{"compound": "HfZrCSi", "space_group": "P4/mmm, tetragonal", "method": "GGA-PBEsol", "elastic Debye temperature [K]": 450.1}
{"compound": "L12 PtCu₃", "system": "uniaxial [001] strain of -1.2%", "method": "GGA-PBEsol", "lowest optical phonon at the zone centre (negative if imaginary) [cm⁻¹]": 141.2}
{"compound": "orthorhombic LaTaO₄", "method": "r²SCANh", "calculated least direct gap [eV]": 4.85, "calculated band gap with spin-orbit coupling [eV]": 4.71, "density [g/cm³]": 7.80, "energy above competing phases [meV/atom]": -53}
{"compound": "NaTlO", "space_group": "R3m, rhombohedral", "method": "HSE", "calculated least direct gap [eV]": 2.64}
{"compound": "AlGaO3", "space_group": "R-3", "method": "LDA", "hole mass (harmonic mean over directions) [m_e]": 1.610}
{"compound": "TaMoB4", "space_group": "P6/mmm", "method": "r²SCAN", "density [g/cm³]": 9.93, "cohesive energy [eV/atom]": 6.87, "states at Fermi level [per eV per atom]": 0.36}
{"compound": "KNO₃", "space_group": "R3m, rhombohedral", "system": "P = 4 GPa", "method": "GLLB-SC", "calculated smallest direct gap [eV]": 5.412}
{"compound": "Li3NdSb2", "space_group": "P-3m1", "method": "r²SCAN+rVV10", "formation energy [eV/atom]": -0.99}
{"compound": "CsZnMnF6", "space_group": "Imma", "method": "r²SCAN", "density [g/cm³]": 4.33, "energy above competing phases [meV/atom]": -2, "cohesive energy [eV/atom]": 4.05}
{"compound": "Zr₅Os", "space_group": "Pmmn, orthorhombic", "method": "r²SCAN+rVV10", "volume [Å³/atom]": 21.0}
{"compound": "InSe", "system": "2D form, uniaxial strain ε_yy = -1.2%, y in-plane and ⊥ shortest lattice vector", "method": "GGA-PBEsol", "remark": "doubtful", "hole mass (harmonic mean over directions) [m_e]": 3.715}
{"compound": "BiCl₃", "space_group": "P2₁/m, monoclinic", "method": "r²SCAN+D4", "volume [Å³/atom]": 29.9, "experiment": "BiCl3 (Pna21): volume = 27.58 Å³/atom (diffraction)"}
{"compound": "CdGa₂Te₄", "space_group": "I-42m, tetragonal", "method": "HSE", "calculated least direct gap [eV]": 1.23}
{"compound": "CdSb₂Br₂", "space_group": "R-3m, rhombohedral", "method": "r²SCAN with independent particles and rev-vdW-DF2's gap, where absorption reaches 1 per μm", "photon energy at which absorption reaches 1 per μm [eV]": 0.71}
{"compound": "PdBe3", "space_group": "Pm-3m", "method": "r²SCAN", "density [g/cm³]": 5.59, "states at Fermi level [per eV per atom]": 0.259}
{"compound": "Cs₂NaCrBr₆", "space_group": "Fm-3m, cubic", "method": "GGA-PBE", "magnetic moment [μB/atom]": 0.00}
{"compound": "Li₂MnFeO₄", "space_group": "P-42₁m, tetragonal", "method": "r²SCAN+U", "largest atomic moment [μB]": 3.91, "magnetisation [T]": 0.16, "lead of parallel spins over the best other order [meV per magnetic atom]": -97}
{"compound": "FePdF5", "space_group": "C2221", "method": "r²SCAN+U", "magnetisation [T]": 0.00}
{"compound": "CaNbN₂", "space_group": "R-3m, rhombohedral", "method": "isotropic Eliashberg theory in PBEsol", "superconducting temperature by isotropic Eliashberg theory [K]": 19.9}
{"compound": "Li3AsO4", "space_group": "Pmn21", "method": "GGA-PBEsol", "hole mass (harmonic mean over directions) [m_e]": 2.836}
{"compound": "Rb2PdH2", "space_group": "I4/mmm", "method": "HSE", "calculated band gap [eV]": 1.72}
{"compound": "Cu₄AuSc₅O₁₀", "space_group": "R-3m, rhombohedral", "method": "HSE", "formation energy [eV/atom]": -2.49}
{"compound": "SrHgO₂", "space_group": "P6₃/mmc, hexagonal", "method": "GGA-PBE", "calculated least direct gap [eV]": 2.34}
{"compound": "rutile SnO2", "space_group": "P42/mnm", "system": "+0.75% biaxial strain in the (001) plane", "method": "TPSS", "hole mass (harmonic mean over directions) [m_e]": 1.424, "energy relative to the unstrained cell [meV/atom]": 1.109, "mean in-plane stress, positive in tension [GPa]": 2.118}
{"compound": "NbRuRhAl", "space_group": "P4mm, tetragonal", "method": "PET-OMat-S (machine-learned potential)", "bulk modulus [GPa]": 206}
{"compound": "NaSn", "space_group": "P4/mmm, tetragonal", "method": "GGA-PBEsol", "density [g/cm³]": 4.659, "mean distance to the nearest neighbour [Å]": 3.185, "lattice constant a [Å]": 3.185, "lattice constant c [Å]": 4.978, "mean distance from the Sn site to its 12 nearest neighbours [Å]": 3.300}
{"compound": "LuIrAs", "space_group": "P-62m", "method": "r²SCAN", "density [g/cm³]": 14.02, "energy above competing phases [meV/atom]": 85, "cohesive energy [eV/atom]": 5.83, "states at Fermi level [per eV per atom]": 0.44}
{"compound": "CdGeSiO₅", "space_group": "C2/c, monoclinic", "method": "a calculation of effective masses (r²SCAN on HSE06's structure, without spin-orbit coupling)", "mean hole mass [mₑ]": 3.83, "density-of-states mass of the electrons [mₑ]": 0.33, "electron mass in the lightest direction [mₑ]": 0.29, "electron mass in the heaviest direction [mₑ]": 0.38, "electrons' distance to the next band at their edge [eV]": 3.14, "density-of-states mass of the holes [mₑ]": 7.38}
{"compound": "Tl₂Sb", "space_group": "P-62m, hexagonal", "method": "r²SCAN", "density [g/cm³]": 9.21, "energy above competing phases [meV/atom]": 38, "cohesive energy [eV/atom]": 2.24, "states at Fermi level [per eV per atom]": 0.31}
{"compound": "NaHS·H₂O", "space_group": "C2/m, monoclinic", "method": "rev-vdW-DF2", "density [g/cm³]": 1.36, "energy above competing phases [meV/atom]": -3}
{"compound": "BaSeF₆", "space_group": "R-3m, rhombohedral", "method": "r²SCAN+rVV10", "volume [Å³/atom]": 14.6}
{"compound": "LiBePO4", "space_group": "Pna21", "method": "G₀W₀@r²SCAN", "least direct gap by G0W0 from r2SCAN [eV]": 10.28, "excess of the least direct gap over the band gap by G0W0 from r2SCAN [eV]": 0.08}